DFT results

Na3MoO3N (Pmn21) was studied in r²SCAN (remark: signs depend on the cell's orientation), where its ions' part of the Pockels coefficient (r33) equals -0.98 pm/V, its ions' part of the Pockels coefficient (r23) equals 0.19 pm/V, its ions' part of the Pockels coefficient (r42) equals 0.20 pm/V, its ions' part of the Pockels coefficient (r13) equals 0.29 pm/V and its ions' part of the Pockels coefficient (r51) equals 0.26 pm/V.

Within r2SCAN+rVV10, Al2GeTe (#122) (at 600 K) is found to have a lattice thermal conductivity within one 100 nm grain (a) of 4.9 W/(m K), a lattice thermal conductivity within one 100 nm grain (b) of 4.9 W/(m K) and a lattice thermal conductivity within one 100 nm grain (c) of 4.7 W/(m K).

Within r2SCAN+SOC, holes in Sr2ZnSbP (P21/m) (remark: The undoped crystal's own electrons and holes change the coefficient by 10 μV/K or more up to 10¹⁸ per cm³ at 900 K, and the second set's often at heavier doping and lower temperature too. Those values hang on the gap, and on giving electrons and holes the same relaxation time. r2SCAN usually makes a gap too narrow. HSE06 gives these bands a gap of 0.97 eV) is found to have a Seebeck coefficient at 300 K (doping 1e+18 per cm³) of 356 μV/K, a Seebeck coefficient at 300 K (doping 1e+19 per cm³) of 172 μV/K and a Seebeck coefficient at 300 K (doping 1e+20 per cm³) of 54 μV/K.

Within r2SCAN+rVV10, CuC2O4·3H2O (#54) is found to have a net magnetic moment of 0.00 μB per atom.

Within r²SCAN, K2PbS2O8 (#166) is found to have a shear modulus of 22.7 GPa, a Young's modulus of 58.7 GPa, a Poisson ratio of 0.30, a density of 4.37 g/cm³, a hydrostatic bulk modulus of 47.7 GPa and a universal anisotropy index of 0.32. As measured, it has a density of 4.33 g/cm³ (palmierite, specific gravity).

Cs2ScU3O12 (R-3m) was studied in r²SCAN, where its states at the Fermi level equals 0.42 per eV per atom.

PtPd2RhBa6 (#146) was studied in r²SCAN, where its field gradient Vzz (Rh) equals -1.73 ×10²¹ V/m² and its field gradient's asymmetry (Rh) equals 0.00.

SnPtCe (#189) was studied in r²SCAN, where its bulk modulus equals 103 GPa.

Holes in AuNa2Sb (#63) was studied in r2SCAN+SOC (remark: The undoped crystal's own electrons and holes change the coefficient by 10 μV/K or more up to 10¹⁹ per cm³ at 600 K and up to 10¹⁹ at 900 K, and the second set's often at heavier doping and lower temperature too. Those values, of which some even have their sign reversed, hang on the gap, and on giving electrons and holes the same relaxation time. r2SCAN usually makes a gap too narrow. HSE06 gives these bands a gap of 0.53 eV), where its Seebeck coefficient at 600 K (doping 1e+18 per cm³) equals 156 μV/K, its Seebeck coefficient at 600 K (doping 1e+19 per cm³) equals 396 μV/K, its Seebeck coefficient at 600 K (doping 1e+20 per cm³) equals 222 μV/K and its Seebeck coefficient at 600 K (doping 1e+21 per cm³) equals 73 μV/K.

Within r²SCAN, Tm10S19 (#86) is found to have an elastic constant (C11) of 172 GPa, an elastic constant (C12) of 53.6 GPa, an elastic constant (C13) of 53.4 GPa, an elastic constant (C33) of 189 GPa, an elastic constant (C44) of 46.4 GPa and an elastic constant (C66) of 58.4 GPa.

Within r²SCAN, Lu3Sb2Se (#164) is found to have a bulk modulus of 73 GPa.

Within r²SCAN, v(O)-mediated C(O) diffusion in polar orthorhombic HfO2 (charge state -2) is found to have a migration barrier (along [0 0 1]) of 3.01 eV, a top of the highest hop in which the guest moves of 3.01 eV, a upper bound on the migration barrier (within the (1 0 0) plane) of 3.05 eV and a upper bound on the migration barrier (in all three dimensions) of 3.14 eV.

Within r2SCAN+rVV10, C6H2N10O10 (#14) is found to have a mean Bader basin volume (C) of 6.7 Å³, a mean Bader basin volume (H) of 4.9 Å³, a mean Bader basin volume (O) of 15.2 Å³ and a mean Bader basin volume (N) of 10.7 Å³.

Within r2SCAN+rVV10, the W2C(010)/Mo5Si3(101) interface is found to have a work of separation of 5.37 J/m², a shortest distance across of 2.11 Å and a contact potential of 0.408 eV.

Within r2SCAN+U, Sc2Ni2O7 (#227) is found to have a density of 5.02 g/cm³.

the Al(100)/Cu2CdGeSe4(001) contact was studied in r2SCAN+rVV10 with HSE06 band edges (remark: this method failed a lab check: a barrier's change between two metals on one substrate), where its electron barrier equals -0.0964 eV and its hole barrier equals 0.924 eV.

Within HSE, YS2 (C2/m) is found to have a theoretical least direct gap of 3.13 eV and a theoretical band gap with spin-orbit coupling of 2.86 eV.

NbAgCs2Se4 (#70) was studied in r2SCAN+rVV10, where its nearest neighbours (Nb–Se) equals 2.42 Å, its nearest neighbours (Ag–Se) equals 2.63 Å and its nearest neighbours (Cs–Se) equals 3.62 Å.

A disordered solid solution of Cd0.25Mn0.75Se (#216) was studied in r2SCAN+rVV10, where its mean sizes of spin moments in atomic spheres (Mn) equals 4.24 μB.

c-Zr3N4 (#220) was studied in Meep, on r2SCAN with the gap of HSE06, where its wire-grid extinction ratio at 248 nm equals 46.0 dB and its wire-grid transmittance at 248 nm equals 32 %.

K2SiF6 (#225) was studied in r2SCAN+rVV10, where its volume equals 13.8 Å³ per atom. When it is measured, the volume is 14.95 Å³/atom (298 K, diffraction).

wurtzite BeO (P63mc) (on the r2SCAN structure) was studied in evGW0, where its theoretical band gap equals 11.51 eV. Measurements on it find a band gap of 10.4 eV.

orthorhombic ZrSrO3 (#62) (+3% biaxial strain in the (100) plane) was studied in rigid-ion Morse (force field), where its energy relative to the unstrained cell equals 20.01 meV/atom and its mean in-plane stress, positive in tension equals 7.322 GPa.

Within r2SCAN+SOC, Al2Te5 (#87) (remark: The undoped crystal's own electrons and holes change the coefficient by 10 μV/K or more up to 10¹⁸ per cm³ at 900 K, and the second set's often at heavier doping and lower temperature too. Those values hang on the gap, and on giving electrons and holes the same relaxation time. r2SCAN usually makes a gap too narrow. HSE06 gives these bands a gap of 1.58 eV) is found to have a undoped carriers of each sign (900 K) of 7e+16 per cm³.